DFT results

We ran r2SCAN+rVV10 on ThNi$_{3}$ in P6$_{3}$/mmc, no. 194 and found that its mean atomic volume is 15.0 Å³ per atom.
We ran r2SCAN with spin–orbit coupling on SrAu2SnS4 in I222 (remark: The undoped crystal's own electrons and holes change the coefficient by 10 μV/K or more up to 10¹⁸ per cm³ at 900 K, and the second set's often at heavier doping and lower temperature too. Those values hang on the gap, and on giving electrons and holes the same relaxation time. r2SCAN usually makes a gap too narrow. HSE06 gives these bands a gap of 1.50 eV) and found that its intrinsic S at T = 600 K (DOS scattering model) is -466 μV K⁻¹ and its intrinsic S at T = 900 K (DOS scattering model) is -271 μV K⁻¹.
We ran r²SCAN on SrIrPdGe$_{2}$ in P4/nmm, no. 129 and found that its colour parameter L* is 81, its CIE a* is 1, its CIE b* is 15 and its CIE 1976 a,b chroma is 15.
We ran MACE-MPA-0 (machine-learned potential) on Be$_{2}$Cd$_{3}$Se$_{5}$ in R3m, no. 160 and found that its heat of formation is -0.58 eV atom⁻¹.
We ran r2SCAN+rVV10 on CuAu2InO6 in C2/c and found that its E$_{hull}$ is 44 meV per atom, its atomisation energy per atom is 3.85 eV atom⁻¹, its density is 8.75 g/cm³ and its formation energy with SOC is -0.721 eV atom⁻¹.
We ran r2SCAN+rVV10 on amorphous Si82Al10P8 oxide (remark: a learned potential made the glass) and found that its density is 2.304 g/cm³, its E-modulus is 70.871 GPa, its avg. CN of cations is 3.995, its mean bond length ⟨d⟩ is 1.625 Å and its energy of formation ΔE$_{f}$ is -2.914 eV atom⁻¹.
We ran r²SCAN on CaGe(SO$_{4}$)$_{3}$ in R3c, no. 161 (300 K) and found that its ω at 50% κ$_{ph}$ accumulation is 48 cm⁻¹.
We ran r2SCAN+rVV10 on CuAsO4 in C2/m and found that its C$_{44}$ is 105 GPa, its C$_{55}$ is 51.8 GPa, its C$_{66}$ is 62.8 GPa, its C$_{15}$ is -38.0 GPa, its C$_{25}$ is -33.1 GPa and its C$_{35}$ is -32.8 GPa.
When C2H8AgN2O4Re in P-1, no. 2 is calculated with r2SCAN+rVV10, the per-atom electron population of the occupied Ag(4d) states is 9.8, the silver 4d band centre (filled states only, valence band top at zero) is -2.40 eV, the per-atom electron population of the occupied Re(5d) states is 3.9, the rhenium 5d band centre (filled states only, valence band top at zero) is -5.77 eV, the per-atom electron population of the occupied C(2p) states is 2.9 and the carbon 2p band centre (filled states only, valence band top at zero) is -5.50 eV.
When Rb$_{2}$Ba$_{4}$Mn$_{5}$TeO$_{18}$ in P$\bar{3}$m1, no. 164 is calculated with r2SCAN+U, the mean atomic volume is 14.4 Å³ per atom.
When Sr$_{3}$P$_{2}$O$_{2}$S$_{6}$ in P$\bar{3}$m1, no. 164 is calculated with r²SCAN, the avg. Bader vol. (Sr) is 19.5 Å3, the avg. Bader vol. (P) is 7.5 Å3, the avg. Bader vol. (O) is 19.8 Å3 and the avg. Bader vol. (S) is 30.2 Å3.
When huntite-type gadolinium iron borate is calculated with r2SCAN+U and HSE06, the total (electronic + ionic) dielectric constant is 16.0.
When CuAgBiO$_{3}$ in Pc, no. 7 is calculated with SevenNet-0 (machine-learned potential), the mean atomic volume is 15.0 Å³ per atom.
When holes in wurtz-stannite Ag$_{2}$CdSnS$_{4}$ is calculated with HSE06 with spin–orbit coupling, the Seebeck coefficient at 900 K and a carrier concentration of 1e+18 cm⁻³ is 690 μV K⁻¹, the Seebeck coefficient at 900 K and a carrier concentration of 1e+19 cm⁻³ is 492 μV K⁻¹, the Seebeck coefficient at 900 K and a carrier concentration of 1e+20 cm⁻³ is 302 μV K⁻¹ and the Seebeck coefficient at 900 K and a carrier concentration of 1e+21 cm⁻³ is 151 μV K⁻¹.
When electrons as charge carriers in cesium hypophosphite in Pnma, no. 62 is calculated with r2SCAN with spin–orbit coupling, the Seebeck coefficient at 600 K and a carrier concentration of 1e+18 cm⁻³ is -704 μV K⁻¹, the Seebeck coefficient at 600 K and a carrier concentration of 1e+19 cm⁻³ is -506 μV K⁻¹, the Seebeck coefficient at 600 K and a carrier concentration of 1e+20 cm⁻³ is -309 μV K⁻¹ and the Seebeck coefficient at 600 K and a carrier concentration of 1e+21 cm⁻³ is -124 μV K⁻¹.
We ran r²SCAN on K$_{3}$DyV$_{2}$O$_{8}$ in P$\bar{3}$m1, no. 164 and found that its conduction-band effective mass parallel to the ab plane is 1.4 m_0 and its effective electron mass in the c direction is 3.6 m_0.
We ran HSE on TiTa4W4Sn in R3m and found that its computed band gap E$_{g}$ is 0.00 eV.
We ran HSE on Ga$_{3}$O$_{3}$N in Pm, no. 6 and found that its computed E$_{g}$ (direct) is 2.59 eV and its bandgap calculated with spin–orbit coupling (SOC) is 2.56 eV.
When CaSc$_{2}$S$_{4}$ in Cmcm, no. 63 is calculated with r²SCAN, the net spin moment is 0.00 μB/atom.
When Li$_{7}$TaO$_{6}$ in R3, no. 146 (sheared by +3% between the [11$\bar{2}$0] and [1$\bar{1}$00] axes) is calculated with LMBJ (remark: doubtful), the average electron effective mass is 5.52 m_0.
When BaCa$_{3}$Pd in Pm$\bar{3}$m, no. 221 is calculated with r²SCAN, the bulk elastic modulus is 24 GPa.
We ran r²SCAN on a neutral Ge vacancy in Al2GeS in I-42d (Ge-rich) and found that its change in total magnetic moment is 0.0 μB.
When the point defect Mg$_{\mathrm{i}}$ in ilmenite magnesium metastannate is calculated with HSE (remark: further charges may be stable), the (2+/+) defect level above the top of the valence band is 4.33 eV, the (2+/+) defect level below the bottom of the conduction band is 0.18 eV, the (+/0) defect level above the top of the valence band is 4.47 eV and the (+/0) defect level below the bottom of the conduction band is 0.04 eV.
We ran r²SCAN on ZrIr5Al4 in P4/mmm and found that its Zr 4d PDOS at E$_{F}$ (states/eV/Zr atom) is 0.74, its Ir 5d PDOS at E$_{F}$ (states/eV/Ir atom) is 0.17 and its Al 3p PDOS at E$_{F}$ (states/eV/Al atom) is 0.063.
When tellurium in P3$_{1}$21, no. 152 (ε_[0001] = -1%, uniaxial) is calculated with r²SCAN, the mean atomic volume is 36.6 Å³ per atom. When unstrained Te (P3121) is measured, the volume is 33.99 Å³/atom (diffraction).
When Na$_{7}$O(O$_{2}$)(PO$_{4}$) in P2$_{1}$3, no. 198 is calculated with r²SCAN, the computed E$_{g}$ (direct) is 2.48 eV.
When CaTi$_{2}$N$_{3}$(011) surface in Immm, no. 71 is calculated with r²SCAN, the electron work function is 1.41 eV.
We ran MS-PBEl on SrCaNi$_{2}$Zn in Imm2, no. 44 and found that its heat of formation is -0.07 eV atom⁻¹.
We ran r2SCAN+rVV10 on C$_{14}$H$_{24}$Ag$_{2}$F$_{4}$O$_{4}$S$_{4}$ in P$\bar{1}$, no. 2 and found that its E$_{hull}$ is 183 meV per atom, its atomisation energy per atom is 4.23 eV atom⁻¹ and its density is 2.16 g/cm³.
When L10 CoPd is calculated with r²SCAN, the magnetic polarization J is 1.06 T and the spin polarization at the Fermi level is -64 %. In the lab, CoPd (Fm-3m) shows a saturation moment per atom of 1.16 μB (extrapolated to 0 K and infinite field, magnetic induction).
When ScZr$_{2}$Rh$_{5}$ in Pbam, no. 55 is calculated with r²SCAN, the first-neighbor distance r(Sc–Rh) is 2.63 Å and the first-neighbor distance r(Zr–Rh) is 2.68 Å.
We ran r²SCAN on TaCuGa in Amm2, no. 38 and found that its plasma frequency is 2.55 eV, its Fermi-surface rms average of v$_{F}$ is 3.23 ×10⁵ m/s, its figure of merit ρ$_{0λ}$ is 26.9 ×10⁻¹⁶ Ω m², its minimum plasma frequency is 2.05 eV, its maximum plasma frequency is 3.31 eV and its ρ$_{0λ}$ along the best axis is 17.7 ×10⁻¹⁶ Ω m².